Computed values

Formula & Space group & Case & Functional & net magnetic moment μ [Bohr magnetons per atom] & lab value \\
\hline
CaNiH3 & Pm-3m & - & revTPSS & 0.00 & - \\
cubic BaFeO3 & Pm-3m & +2.4% uniaxial strain along [001] & HSE06 & 0.80 & unstrained BaFeO3 (cubic perovskite, Pm-3m): saturation moment per atom 0.7 μB (powder, in a saturating field, magnetisation) \\
cubic Co4SnS8 & F-43m, #216 & - & r2SCAN & 0.00 & - \\
CoPt2Ni & P2/m & +2.4% biaxial strain in the (001) plane & LDA & 0.77 & - \\
monoclinic Na3NpZr2S6 & C2/m, #12 & - & r2SCAN & 0.00 & - \\
monoclinic Na3ZrV2Se6 & C2/m, #12 & - & r2SCAN & 0.00 & - \\
Hg2ZnTe3 & Cc & - & HSE06+D3 & 0.00 & - \\
orthorhombic Y3WC3 & Cmcm, #63 & - & r2SCAN & 0.07 & - \\
BiInO2 & P63/mmc & - & PBEsol & 0.00 & - \\
rhombohedral NaRuF6 & R-3, #148 & - & MS2 & 0.38 & - \\
monoclinic BiAsO3 & P2_1/c, #14 & - & HSE06+D3 & 0.00 & - \\
orthorhombic PrAsTe & Pnma, #62 & (010) slab, 4.1-Å-thick slab & PBEsol & 0.67 & - \\